## Mg<sub>2</sub>Sn<sub>2</sub>AsP<sub>3</sub> [C2], (100) surface, outermost layer a half-occupied layer of P, subsurface MgSn
r2SCAN+rVV10 results
surface energy: 1.0 J/m2

## KNaTa2O6 [Fm-3m]
LDA results
volume: 12 Å³/atom

## TiNb2Rh [P4mm]
r²SCAN results
states at the Fermi level: 0.65 per eV per atom

## C<sub>6</sub>H<sub>8</sub>BrN [Pnma]
r2SCAN+rVV10 results
volume: 10 Å³/atom
experimental value: volume 10.96 Å³/atom (173 K, diffraction)